[measured] NiAs (NiAs type, P63/mmc, 4 atoms per cell, composition may deviate from nominal): unit cell volume = 56.77 Å³
[measured] BaAg2Hg2O4 (P4/nbm, 18 atoms per cell, diffraction): unit cell volume = 326 Å³
[measured] Mn3Si (cubic AlFe3-type, Fm-3m, 16 atoms per cell, powder, 300 K, X-ray diffraction): unit cell volume = 187.1 Å³
[measured] Cu2FeSnSe4 (stannite, I-42m, 16 atoms per cell, 300 K): unit cell volume = 363.5 Å³
[measured] Cu3Sb (Fe3Al type (D0_3), Fm-3m, Z = 4, high-temperature phase): unit cell volume = 217.3 Å³
[measured] HfMo2 (MgCu2 type, Fd-3m, Z = 8): unit cell volume = 432.4 Å³
[measured] GdSn3 (Amm2, 16 atoms per cell, diffraction): unit cell volume = 422.8 Å³
[measured] KHC3O2 (P21/c, Z = 4, 293 K, diffraction): unit cell volume = 358.5 Å³
[measured] VNi3 (I4/mmm, 8 atoms per cell, diffraction): unit cell volume = 90.48 Å³
[measured] Mo (bcc, Im-3m, 2 atoms per cell, high-purity compact metal): unit cell volume = 31.17 Å³
[measured] SiO2 (C2/m, 72 atoms per cell, diffraction): unit cell volume = 1470 Å³
[measured] Sc2O3 (Ia-3, 80 atoms per cell, diffraction): unit cell volume = 957 Å³